compound, symmetry, case, theory, remark, E_form [eV/atom], lab value
C3H7O8Yb, P-1, -, r²SCAN+rVV10, -, -1.35, -
TiAgAu4, Pmmm, -, r²SCAN, -, -0.23, -
ordered InP0.625Sb0.375, Pm, -, GGA-PBEsol, -, -0.11, -
LaHfO2N, I212121, -, r²SCAN, -, -3.11, -
MgP2O6, P-31m, -, DFT-LDA, -, -2.65, -
Er2V2O7, Fd-3m, -, r²SCAN+U, -, -3.25, -
SrAgAu2Al2, P-3m1, -, r²SCAN, -, -0.56, -
Cu4In, I4/m, -, r²SCAN, -, 0.01, -
Al2MoF9, P-3m1, -, r²SCAN+U, -, -3.49, -
TiSnO4, P-421m, -, HSE, -, -2.40, -
PbSe, Pm-3m, -, r²SCAN+rVV10, -, -0.43, "PbSe (clausthalite, Fm-3m): formation enthalpy -100 kJ/mol (298.15 K)"
Pd2Pt3Ag, P-3m1, -, r²SCAN, -, -0.04, -
Ba3MgNb2O9, P-3m1, -, GGA-PBEsol, -, -3.02, -
Pd2Si0.238As0.762, P-62m, chemically disordered alloy, r²SCAN, -, -0.44, -
Ni3TeO6, R3, -, rev-vdW-DF2, -, -0.91, "formation enthalpy -1265 kJ/mol (powder, 298 K, transpiration vapour pressure)"
Ba2SrCa3As6, R32, -, HSE, -, -1.21, -
Rb2K3S3, I4/m, -, r²SCAN+rVV10, -, -1.23, -
SrAg3S3, R-3, -, r²SCAN, -, -0.69, -
ordered Cd0.5Zn0.5S, P-4m2, -, r²SCAN, -, -0.88, -
AgPtSb, F-43m, -, HSE, -, -0.25, -
Mg2TeO5, C2/c, -, MS2, doubtful: it includes the strain energy of another functional's geometry, -2.15, -
CaLu2Au3, P4/mmm, -, rSCAN, -, -0.89, -
Li2TeI6, R-3, -, rVV10, -, -0.98, -
MgPd3, Fm-3m, -, r²SCAN, -, -0.43, -